CaB2O4 [I-4]
functional: r2SCAN
volumetric mass density: 3.16 g/cm^3
decomposition energy (negative if stable): 93 meV atom⁻¹
E<sub>coh</sub>: 6.53 eV/atom
experiment: CaB2O4 (calciborite, Pccn): density = 2.885 g/cm³ (X-ray density)

ReNbTaB [#63]
functional: r2SCAN
atomic volume: 13.8 Å3/atom

RhO(OH) [P212121]
functional: r²SCAN+rVV10
formation energy per atom: -1.06 eV/atom

Cr<sub>2</sub>O<sub>3</sub> [#14]
functional: r²SCAN+U
magnetic moment per atom: 0.00 Bohr magnetons per atom

TlBiF4 [I41/amd]
functional: optB86b-vdW
volumetric mass density: 7.69 g/cm^3
decomposition energy (negative if stable): 67 meV atom⁻¹

AgTa<sub>2</sub> [#164]
functional: PBEsol
minimum optical phonon frequency ω<sub>min</sub> at the Γ point (imaginary modes negative): -29.48 cm-1

zinc-blende CdTe [#216], under an applied pressure of 2 GPa
functional: PBE+D3
direction-averaged hole mass m<sub>h</sub> (harmonic mean): 0.167 m₀
experiment: CdTe (F-43m) at ambient pressure: hole mass = 0.72 mₑ (of the heavy hole)

Li<sub>2</sub>GeO<sub>3</sub> [#12]
functional: PBE0
formation energy per atom: -2.03 eV/atom

benitoite-type TiBaSi<sub>3</sub>O<sub>9</sub>
functional: r2SCAN
volumetric mass density: 3.66 g/cm^3
decomposition energy (negative if stable): -21 meV atom⁻¹
E<sub>coh</sub>: 6.51 eV/atom
experiment: density = 3.65 g/cm³ (benitoite, from specific gravity)

YP<sub>12</sub>I<sub>3</sub> [#2]
functional: r²SCAN+rVV10, averaged at 300 K
direction-averaged hole mass: 0.38 m₀

gamma-AlTi, uniaxial strain ∥ [110]: +1%
functional: PBEsol
λ<sub>e</sub>-ph: 0.435
mean free path l<sub>e</sub> of conduction electrons at 300 K: 5.068 nm

B2 LiMg [Pm-3m]
functional: LDA
near-Fermi-level density of states (DOS, window half-width ≈ 0.2 eV): 0.407 states/eV per atom
Fermi-surface average of v<sub>F</sub>: 9.142 10⁵ m/s

HfCu<sub>2</sub>Li<sub>2</sub>S<sub>4</sub> [#121]
functional: PBE
atomic volume: 20.5 Å3/atom

GeAs4S4 [I41/a]
functional: r²SCAN, of the electrons alone, at long wavelengths
birefringence Δn: 0.176
refraction index: 2.776

IrMn<sub>2</sub>Ge [#139]
functional: r2SCAN
atomic volume: 14.2 Å3/atom

paraelectric Nb<sub>2</sub>Bi<sub>2</sub>PbO<sub>9</sub>
functional: HSE06
calculated band gap: 2.39 eV
experiment: Nb2Bi2PbO9 (Cmc21): optical gap = 2.88 eV

Nb<sub>2</sub>TiN<sub>3</sub> [#187]
functional: PBEsol
elastic stiffness constant C<sub>33</sub>: 799.3 GPa
elastic stiffness constant C<sub>44</sub>: 168.5 GPa
orientationally averaged unscreened plasma frequency: 2.752 eV
Drude ħω_p (ab-plane component): 3.233 eV
ħω_p,c: 1.345 eV
ρ<sub>0λ</sub> averaged over transport directions: 20.16 10⁻¹⁶ Ω m²

BeMgS<sub>2</sub> [#122]
functional: r2SCAN
magnetic moment per atom: 0.00 Bohr magnetons per atom

ZrPuSb [#139]
functional: r²SCAN+rVV10
site magnetic moment (max.): 5.31 Bohr magnetons
spontaneous magnetization: 0.93 T
absolute spin polarisation at the Fermi level: 38 %
energy gain of the FM state over the most stable alternative spin configuration: 15 meV per magnetic atom

Ta2CSb2 [P-3m1]
functional: r2SCAN
formation energy per atom: -0.33 eV/atom

NaCa3Ag2O6 [Cm]
functional: r²SCAN+rVV10
lowest of the three principal plasma energies: 0.30 eV
solar absorption efficiency of a flat surface: 67 %
Q<sub>LSP</sub> (−ε′/ε″) at 633 nm: 0.00
reflectance at 633 nm: 34 %

AlPt<sub>2</sub>Fe<sub>3</sub> [#65]
functional: r²SCAN+rVV10, from the Fermi surface
⟨ħω_p⟩: 5.85 eV

IrMgLi<sub>2</sub>Ge [#160]
functional: r2SCAN
formation energy per atom: -0.43 eV/atom

AuAg2Bi [P-6m2]
functional: PBE
formation energy per atom: 0.17 eV/atom

cubic TmCuAu6 [Fm-3m]
functional: r2SCAN
remark: 4f moments left out
magnetic moment per atom: 0.00 Bohr magnetons per atom

MoRu [#166]
functional: PBEsol
atomic volume: 14.4 Å3/atom

Hg<sub>2</sub>AgAsCl<sub>2</sub> [#122]
functional: r²SCAN+D4
m*<sub>DOS</sub>,e: 0.20 m₀
minimum energy separation to the next conduction band for states near the CBM: 2.48 eV
m*<sub>e</sub> along the lightest axis: 0.19 m₀
electron effective mass in the heaviest direction: 0.24 m₀
splitting between the lowest and next conduction bands at the conduction band minimum: 2.61 eV
hole DOS mass: 1.40 m₀

Nb<sub>5</sub>B<sub>8</sub>F<sub>2</sub> [#71]
functional: r2SCAN
magnetic moment per atom: 0.00 Bohr magnetons per atom

bct Sn [I4/mmm]
functional: r²SCAN+rVV10
near-Fermi-level density of states (DOS, window half-width ≈ 0.4 eV): 0.507 states/eV per atom

VLi<sub>2</sub>IO<sub>7</sub> [#2]
functional: r²SCAN+U
bulk elastic modulus: 46 GPa

B-type Sm<sub>2</sub>O<sub>3</sub>
functional: PBE
volumetric mass density: 7.59 g/cm^3
decomposition energy (negative if stable): 32 meV atom⁻¹
experiment: density = 7.43 g/cm³ (monoclinic)

CsI<sub>3</sub>(010) [#62], 10.2 Å thick layer
functional: PBE0@PBE
calculated minimum direct band gap: 3.413 eV
experiment: bulk CsI3 (Pnma): band gap = 1.79 eV (single crystal)